{"compound": "LaNiBN", "space_group": "P4/nmm", "system": "Zr in dilute solid solution", "method": "r2SCAN", "remark": "it replaces La", "heat of solution ΔH_sol at the solubility limit [eV]": 1.76, "misfit volume ΔV [Å³ per solute atom]": -10.5}
{"compound": "chalcostibite CuSbS2", "space_group": "Pnma", "system": "at 6 GPa", "method": "HSE06", "theoretical smallest direct gap [eV]": 1.891, "observed": "CuSbS2 (orthorhombic chalcostibite, Pnma) at ambient pressure: smallest direct gap 1.41 eV (powder, UV-VIS-NIR diffuse reflectance)"}
{"compound": "indium aluminum nitride InAl2N3", "space_group": "Cmc2_1", "method": "r2SCAN", "K0 [GPa]": 184}
{"compound": "defect chalcopyrite HgAl2S4", "method": "r2SCAN", "remark": "signs depend on the cell's orientation", "electronic contribution to the Pockels coefficient r41 [pm/V]": -2.19, "electronic contribution to the Pockels coefficient r63 [pm/V]": -2.03, "electronic contribution to the Pockels coefficient r51 [pm/V]": 0.60, "electronic contribution to the Pockels coefficient r13 [pm/V]": 0.56}
{"compound": "nickel zinc oxide Ni4ZnO5", "space_group": "C2/m", "system": "(100)-oriented surface, 12.8 Å film", "method": "HSE06", "remark": "not the ground state", "net magnetic moment μ [Bohr magnetons per atom]": 0.67}
{"compound": "Ba-Au-Sn compound Ba3Au4Sn2", "space_group": "C2/m", "method": "r2SCAN", "density of states at the Fermi energy including spin-orbit interaction [per eV per atom]": 0.61}
{"compound": "CsZn2(BO3)Cl2", "space_group": "R32", "system": "at 300 K", "method": "r2SCAN", "median speed of heat-carrying phonons [km s⁻¹]": 1.6}
{"compound": "RuAsSe", "space_group": "P2_1/c", "system": "99Ru Mössbauer spectroscopy", "method": "r2SCAN", "Ru Mössbauer shift δ (w.r.t. Ru metal) [mm/s]": -0.43, "Ru Mössbauer quadrupole coupling constant e²qQ [mm/s]": -0.62, "main component Vzz of the EFG tensor at Ru [×10²¹ V/m²]": -7.98, "asymmetry parameter η of the Ru EFG tensor": 0.15}
{"compound": "K3Gd(C2O4)3·3H2O", "space_group": "P-1", "method": "r2SCAN+rVV10", "elastic constant C45 [GPa]": 0.8, "elastic constant C46 [GPa]": 4.0, "elastic constant C56 [GPa]": 4.0}
{"compound": "Cs2CaGeI6", "space_group": "P4/mmm", "method": "r2SCAN+rVV10", "density of states effective mass for electrons [m₀]": 1.0, "effective DOS Nc (T = 300 K) [per cm³]": 2.6e+19, "spacing of the two lowest CBs [eV]": 0.00, "valence-band hole effective mass [m₀]": 0.18, "hole DOS mass mdh [m₀]": 0.37, "hole effective density of states (Nv) at 300 K [per cm³]": 5.6e+18}
{"compound": "C12H16O2", "space_group": "P2_1/c", "method": "HSE06", "theoretical smallest direct band-gap energy Eg,dir [eV]": 5.10, "theoretical energy gap including spin-orbit interaction [eV]": 5.06}
{"compound": "ordered Hf0.75Zr0.25Se2", "space_group": "P-3m1", "system": "at 2 GPa", "method": "PBE0-1/3", "theoretical band gap Eg [eV]": 1.83}